Task: estimate the r²SCAN result for LaPtCuGa$_{2}$ (P4/nmm, tetragonal).
Answer: 400–700 nm absorption cross section per volume of a sphere in water in the small-particle limit 21 μm²/μm³ and 700–1350 nm absorption cross section per volume of a sphere in water in the small-particle limit 5.6 μm²/μm³

Task: estimate the r²SCAN result for Zr2AgGa (Pmm2).
Answer: cell volume per atom 19.4 Å³/atom

Task: estimate the r²SCAN + spin-orbit coupling result for ZnV$_{2}$Se$_{4}$ (I4$_{1}$/amd, tetragonal).
Answer: spin-only saturation magnetization μ₀M_s 0.32 T

Q: What does r²SCAN give for Rb$_{3}$Na$_{4}$Au$_{4}$ (Immm, orthorhombic)?
A: The calculated E$_{g}$^SOC is 0.00 eV.

Task: estimate the PET-MAD-S 1.6 (machine-learned potential) result for neutral lithium at an interstitial site in CsAgPSe$_{3}$ (P2$_{1}$/c, monoclinic) (24-atom cell, μ$_{i}$ = μ$_{i}$(pure element)).
Answer: ΔE$_{f}$ -0.96 eV

Task: estimate the HSE result for beta-mercury sulfide (+1.5% biaxial (001) strain at constant perpendicular cell length).
Answer: calculated band gap 0.33 eV
As measured, HgS (F-43m) has an optical gap of 0.54 eV (film, absorption edge from transmission and reflection).

Task: estimate the r²SCAN result for CdSiP$_{2}$ (cadmium silicon phosphide) (I$\bar{4}$2d, tetragonal) (+2.4% [110] uniaxial strain).
Answer: ⟨ε$_{⊥}$⟩ -0.740 %

Q: What does r²SCAN give for BeGa2N2 (Cm)?
A: The cell volume per atom is 11.3 Å³/atom.

Task: estimate the r²SCAN result for Li$_{2}$Ca$_{3}$N$_{6}$ (P6$_{3}$/mcm, hexagonal).
Answer: calculated density 2.67 g/cc, energy above the convex hull of competing phases 74 meV/atom, cohesion energy 4.03 eV/atom and DOS at the Fermi level 0.24 per eV per atom

Task: estimate the r²SCAN+rVV10 result for SrLa$_{3}$Se$_{4}$ (Cmmm, orthorhombic).
Answer: EFG V$_{zz}$ (Sr) 0.20 ×10²¹ V/m², Sr-site field-gradient asymmetry parameter 0.09, absolute value of eQV_zz/h at the strontium nucleus 1.50 MHz and highest nuclear quadrupole resonance frequency of strontium 0.251 MHz

Q: What does r²SCAN give for MgAlO(PO$_{4}$) (P2$_{1}$/c, monoclinic)?
A: The Pugh's ratio B/G is 1.93, the v$_{l}$ is 7.50 km s⁻¹, the v$_{t}$ is 4.15 km s⁻¹, the average sound speed v$_{avg}$ is 4.62 km s⁻¹, the Θ$_{D}$ is 594 K and the minimum lattice thermal conductivity is 1.6 W m-1 K-1.

Q: What does r²SCAN give for WCo2 (C2/m) (remark: doubtful: the run may have ended in a false, metastable or unconverged electronic or spin state)?
A: The cell volume per atom is 11.9 Å³/atom.

Task: estimate the r²SCAN shifted to the HSE06 gap result for Rb$_{3}$Tm(BO$_{3}$)$_{2}$ (P$\bar{3}$m1, trigonal).
Answer: n$_{o}$(589 nm) 1.68 and RI at 589 nm (along c) 1.63

Q: What does GGA-PBE give for ReB$_{4}$ (rhenium tetraboride) (P6$_{3}$/mmc, hexagonal)?
A: The shear modulus (isotropic average) is 223 GPa, the aggregate Young's modulus is 540 GPa, the aggregate Poisson's ratio is 0.210, the C$_{11}$ is 568 GPa, the C$_{12}$ is 125 GPa and the C$_{13}$ is 121 GPa.

Q: What does r²SCAN + spin-orbit coupling give for holes in BS2F3 (C2/c)?
A: The thermopower at 600 K for a doping level of 1e+18 cm⁻³ is 756 μV/K, the thermopower at 600 K for a doping level of 1e+19 cm⁻³ is 558 μV/K, the thermopower at 600 K for a doping level of 1e+20 cm⁻³ is 360 μV/K and the thermopower at 600 K for a doping level of 1e+21 cm⁻³ is 167 μV/K.

Task: estimate the HISS+SOC result for a neutral indium antisite on the gallium site (site 4 of 4) in In$_{3}$Ga$_{4}$AlSb$_{8}$ (Pm, monoclinic) (32-site supercell).
Answer: calculated largest spacing between adjacent energy levels near the Fermi level 0.442 eV and calculated energy separation between the highest filled and lowest empty states 0.442 eV